Mn$_{2}$NdO$_{5}$ (space group Pbam); r2SCAN+U (remark: without LO-TO splitting); top zone-centre optical mode: 687 cm^-1
(In$_{0.69}$Ga$_{0.21}$Al$_{0.1}$)$_{2}$O$_{3}$ glass; r2SCAN+rVV10 (remark: a learned potential made the glass; this method failed its lab check; its conductivities tend to be low); harmonic (Allen-Feldman) thermal conductivity at 100 K: 0.437 W/(m K); harmonic (Allen-Feldman) thermal conductivity at 150 K: 0.568 W/(m K); harmonic (Allen-Feldman) thermal conductivity at 200 K: 0.656 W/(m K); harmonic (Allen-Feldman) thermal conductivity at 250 K: 0.717 W/(m K); harmonic (Allen-Feldman) thermal conductivity at 400 K: 0.811 W/(m K); harmonic (Allen-Feldman) thermal conductivity at 500 K: 0.839 W/(m K)
Al$_{9}$Ir$_{2}$Ca (space group I4$_{1}$/amd); DFT-r2SCAN (remark: metallic, and in good metals electrons carry most of the heat); B/G: 2.20; longitudinal sound velocity: 5.83 km/s; shear sound velocity: 3.10 km/s; Debye velocity: 3.46 km/s; Θ$_{D}$: 405 K; minimum lattice thermal conductivity: 1.0 W/(m K)
IrMn (space group Cmmm); PBEsol+DMFT (remark: not the ground state); maximum long-time d-shell magnetic moment in the paramagnetic phase: 1.400 μB; largest instantaneous d-electron local moment: 2.428 μB; mass enhancement m*/m: 2.550
HfCoP (space group Pnma); HSE06 + spin-orbit coupling; ratio of electrical conductivity to relaxation time at 300 K without doping: 18 ×10¹⁸ per Ω m s; ratio of electrical conductivity to relaxation time at 600 K without doping: 23 ×10¹⁸ per Ω m s; ratio of electrical conductivity to relaxation time at 900 K without doping: 30 ×10¹⁸ per Ω m s
C15 Rh$_{2}$La; DFT-r2SCAN; modulus of rigidity (G): 45.2 GPa; elastic modulus (E): 123 GPa; Poisson ratio (ν): 0.36; mass density: 10.2 g/cm^3; inverse volume compressibility: 146 GPa; elastic anisotropy index Aᵁ: 0.68
Th2CBr2 (space group R-3m); r2SCAN+rVV10; volume per atom: 26.1 Å3/atom
titanium dioxide (101) [P4$_{2}$/mnm] grown on trigonal strontium metaantimonate (10$\bar{1}$1), coincidence cell 2; r2SCAN+rVV10 with HSE06 band edges; valence-band offset (TiO$_{2}$ minus SrSb$_{2}$O$_{6}$): 1.34 eV; conduction-band offset (TiO$_{2}$ minus SrSb$_{2}$O$_{6}$): -0.144 eV
Ti$_{3}$MgLa$_{2}$Ca$_{2}$O$_{12}$ (space group P1); DFT-r2SCAN; hole mass m$_{h}$ at 3° off the b-axis: 1.7 m_e; m$_{h}$ at 5° to the (100) plane normal: 4.7 m_e; hole effective mass at 4° from the c* axis: 6.5 m_e
MgCd$_{3}$SeTe$_{3}$ (space group R3m); DFT-r2SCAN; electron effective mass: 0.12 m_e
Rh$_{3}$LaSi$_{2}$ (space group Imma), (101) surface, outermost layer 2 Si, subsurface LaRh$_{2}$; DFT-r2SCAN; E$_{vac}$ − E$_{F}$: 4.13 eV
ScCoBa$_{3}$O$_{6}$ (space group R$\bar{3}$c), for T = 300 K; r2SCAN+U; κ$_{lat}$ (a axis): 5.2 W/(m K); b-axis lattice thermal conductivity: 5.2 W/(m K); lattice thermal conductivity along the c axis: 12 W/(m K)
Ga$_{4}$V$_{2}$Sc (space group I4/mmm), (100) surface, outermost layer 2 Ga, subsurface ScV$_{2}$; DFT-r2SCAN; displacement of surface gallium atoms away from the middle of the slab: -0.01 Å
ScGdS$_{2}$I$_{2}$ (space group Pmm2); r2SCAN+rVV10; ΔE$_{f}$: -1.93 eV/atom
CaSb2F12 (space group P-1), sheet, 1 layer; HSE06+D3; energy of cleavage: 0.15 J/m2
ZnSiN$_{2}$ (space group R3m); DFT-PBEsol; bulk modulus B$_{0}$: 187 GPa
Hf2CrN3 (space group Immm); DFT-HSE06; calculated band gap: 0.00 eV
Ga4AlSb5 (space group I-4); PET-OMAD-S (machine-learned potential); bulk modulus B$_{0}$: 49 GPa
Fe$_{2}$TeO$_{3}$Cl$_{2}$ (space group P2$_{1}$/m); r2SCAN+U+rVV10; ΔE$_{f}$: -1.32 eV/atom
Lu2Si2O7 (space group C2/m), Si vacancy; r2SCAN with HSE06 band edges; unpaired-electron count n$_{unp}$ at a net charge of +3: 1; unpaired-electron count n$_{unp}$ at a net charge of +2: 0.00; unpaired-electron count n$_{unp}$ at a net charge of +1: 1; unpaired-electron count n$_{unp}$ at a net charge of 0: 0.00; unpaired-electron count n$_{unp}$ at a net charge of -1: 1; unpaired-electron count n$_{unp}$ at a net charge of -2: 0.00
InRu$_{2}$La$_{4}$ (space group P1); DFT-r2SCAN; La 5d projected DOS at the Fermi level (states/eV per La atom): 0.70; La 4f projected DOS at the Fermi level (states/eV per La atom): 0.067; Ru 4d projected DOS at the Fermi level (states/eV per Ru atom): 0.32; In 5s projected DOS at the Fermi level (states/eV per In atom): 0.028; In 5p projected DOS at the Fermi level (states/eV per In atom): 0.48
β-Ga2O3 (space group C2/m), Al on Ga's site next to N on O's site; DFT-r2SCAN; lowest energy found relative to the nearest-neighbour configuration for defects 3.64 Å apart in charge state -1: -0.20 eV
NbAs$_{2}$ (space group C2/m), +1% (001) biaxial strain; optB86b-vdW; volume per atom: 18.4 Å3/atom; vs experiment: unstrained NbAs2 (C2/m): volume 18.01 Å³/atom (295 K, diffraction)
Mn$_{2}$S$_{3}$ (space group R$\bar{3}$), (0001) surface, outermost layer 3 S, subsurface 3 Mn and, on the other side, outermost layer Mn, subsurface 3 S; DFT-r2SCAN; γ$_{avg}$: 0.55 J/m2; mean surface stress (f$_{xx}$ + f$_{yy}$)/2 (tension positive): 0.3 N/m